compound & symmetry & case & functional & remark & result & measured \\
\hline
Mn2P2S7 & C2 & - & DFT-r2SCAN & - & 11 component of the elastic stiffness tensor in Voigt notation 47.5 GPa; 12 component of the elastic stiffness tensor in Voigt notation 21.9 GPa; 13 component of the elastic stiffness tensor in Voigt notation 13.2 GPa; 22 component of the elastic stiffness tensor in Voigt notation 38.5 GPa; 23 component of the elastic stiffness tensor in Voigt notation 12.1 GPa; 33 component of the elastic stiffness tensor in Voigt notation 67.1 GPa & - \\
TaNb$_{2}$CN$_{2}$ & P3m1, #156 & neutral Nb vacancy (site 1 of 4), cell size N$_{atoms}$ = 48 & DFT-r2SCAN & - & electronic density of states near the Fermi level (within about 0.4 eV) 0.300 states/eV per atom & - \\
Zn2(O2)F4 & C2/m & - & r2SCAN+rVV10 & - & Zn-projected ⟨ω$_{ph}$⟩ 183 1/cm; O-projected ⟨ω$_{ph}$⟩ 333 1/cm; F-projected ⟨ω$_{ph}$⟩ 303 1/cm & - \\
LiCu$_{2}$SbS$_{4}$ & I$\bar{4}$2m, #121 & - & DFT-r2SCAN & without LO-TO splitting & highest Γ-point phonon frequency 387 1/cm & - \\
Nb$_{3}$SeIBr$_{3}$Cl$_{3}$ & P3m1, #156 & - & r2SCAN+rVV10 & - & in-plane electron effective mass m*$_{ab}$ 7.0 m_e; effective electron mass in the c direction 1.8 m_e & - \\
ZrTaSi & I4/mmm & +3% shear strain between [001] and [100] & DFT-HSE06 & - & electronic density of states near the Fermi level (within about 0.2 eV) 0.350 states/eV per atom; strain energy per atom 5.042 meV per atom; τ$_{shear}$ 2.970 GPa & - \\
V$_{5}$W$_{2}$B$_{4}$C$_{5}$ & P$\bar{6}$m2, #187 & ISPIN = 1 & DFT-r2SCAN & - & D$_{calc}$ 8.52 g/cc; atomization energy per atom 6.89 eV per atom; electronic density of states at the Fermi level N(E$_{F}$) 0.426 per eV per atom & - \\
CrNbSe$_{4}$S & P2$_{1}$/m, #11 & temp. 600 K & r2SCAN+rVV10 & - & median velocity of phonons carrying heat along the best-conducting direction 1.7 km/s; median τ$_{ph}$ (heat carriers, highest-κ direction) 7.1 ps & - \\
AgSbS$_{16}$F$_{6}$ & C2/c, #15 & - & r2SCAN+rVV10 & - & calculated bandgap energy 2.80 eV & - \\
Al0.1875Ga0.8125As/In0.4375Ga0.5625As0.5P0.5 on GaAs(001) & - & - & HSE06 + SOC & - & conduction band discontinuity ΔE$_{c}$ (positive if higher in In$_{0.4375}$Ga$_{0.5625}$As$_{0.5}$P$_{0.5}$) -0.206 eV; valence band discontinuity ΔE$_{v}$ (positive if higher in Al$_{0.1875}$Ga$_{0.8125}$As) 0.024 eV; calculated band gap E$_{g}$ of Al$_{0.1875}$Ga$_{0.8125}$As 1.534 eV; calculated band gap E$_{g}$ of In$_{0.4375}$Ga$_{0.5625}$As$_{0.5}$P$_{0.5}$ 1.352 eV & - \\
Tl2B2Se7 & C2/c & - & HSE06+D3 & - & calculated minimum vertical gap between the valence and conduction bands 2.13 eV; D$_{calc}$ 5.82 g/cc; energy above the convex hull of competing phases 1 meV per atom & - \\
Mg3Se2S & Cc & Se vacancy, site 4a at 0.38 0.08 0.13 & r2SCAN+rVV10 with HSE06 band edges & - & zero-phonon line energy E$_{ZPL}$ for capture of a hole by the defect with charge +1 1.98 eV; lattice relaxation energy for hole capture by the +1 charge state 1.24 eV; mean phonon energy ħω for hole capture at q = +1 23 meV; lower bound on the Huang–Rhys factor S for hole capture in charge state +1 53.0; classical hole capture barrier (q = +1) 0.11 eV; peak emission energy E$_{em}$ for hole capture at charge +1 (if radiative) 0.73 eV & - \\
TiTaO$_{4}$ & P$\bar{1}$, #2 & - & r2SCAN+U & - & magnetic moment 0.00 μ_B/atom & - \\
Ru$_{4}$PtAl$_{5}$ & P4/mmm, #123 & - & DFT-r2SCAN & - & volume 13.4 A^3/atom & - \\
In$_{4}$HfO$_{8}$ & C2/m, #12 & - & DFT-r2SCAN & doubtful & hole eff. mass (directional harmonic avg.) 4.684 m_e & - \\
LiCl & P63mc & - & DFT-PBEsol & - & D$_{calc}$ 1.749 g/cc; mean distance to the closest neighbouring atom 2.355 Å; unit-cell parameter a 3.882 Å; lattice constant c 6.167 Å; minimum nearest-neighbour distance for Li 2.355 Å & LiCl (Fm-3m): density = 2.1 g/cm³ (298 K); LiCl (P63mc): a = 3.852, c = 6.118 Å (film, 223 K, powder X-ray diffraction) \\
VMoRh$_{6}$ & P4/mmm, #123 & - & DFT-r2SCAN & - & perceptual lightness L* 90; color coordinate a* -2; CIELAB b* 1; C* value in CIELAB color space 2 & - \\
C$_{10}$H$_{10}$O$_{6}$ & P$\bar{1}$, #2 & - & r2SCAN+rVV10 and r2SCAN & - & frequency of the strongest IR mode 2825 1/cm; intensity of the strongest infrared line 6248 km/mol; total infrared intensity 12134 km/mol; largest ω$_{LO}$ among the polar modes 3227 1/cm & - \\
Nb$_{3}$Mo$_{2}$Ru & P4/mmm, #123 & - & DFT-r2SCAN & - & bare intraband plasma frequency ħω_p 5.66 eV; lowest of the three principal unscreened plasma energies 4.86 eV; lowest bulk plasmon energy 11.29 eV; plasmonic quality factor −ε$_{1}$/ε$_{2}$ at 633 nm 0.16; fraction of incident sunlight absorbed by an opaque specimen 34 %; light transmittance τ$_{v}$ of a 10 nm layer 13 % & - \\
Ni (001) on Ta-ended tungsten carbide-type TaN (10$\bar{1}$1) & - & - & r2SCAN+rVV10 & - & ideal work of separation (W$_{sep}$) 4.72 J/m^2; effective work of adhesion min(W$_{sep}$, 2γ_metal) 4.72 J/m^2; wetting angle θ 51.8 deg; interface distance d$_{int}$ 2.01 Å & - \\
CrXeF6 & P21/c & - & r2SCAN+U+rVV10 and HSE06 & - & largest ω$_{LO}$ among the polar modes 781 1/cm & - \\
NaIn$_{3}$P$_{2}$Te$_{2}$ & P$\bar{4}$m2, #115 & same cell size and shape as AgIn$_{3}$P$_{2}$Te$_{2}$ & GAM & - & lowest q = 0 optical phonon frequency ν$_{opt}$ (minus sign if imaginary) 32.99 1/cm & - \\
a-Mg$_{0.6}$Hf$_{0.4}$O$_{1.4}$ gate dielectric on MoS$_{2}$ monolayer & - & - & r2SCAN with hybrid band edges & a learned potential made the glass; this method failed its lab check & CBO (barrier for electrons) 3.024 eV; VBO (barrier for holes) 1.099 eV & - \\
Ag$_{4}$Cu$_{3}$F$_{10}$ & I4/mmm, #139 & (102) surface plane, outermost layer CuF$_{2}$, subsurface AgF, AgF, CuF$_{2}$ and AgF & DFT-r2SCAN & - & γ$_{surf}$ 0.45 J/m^2 & - \\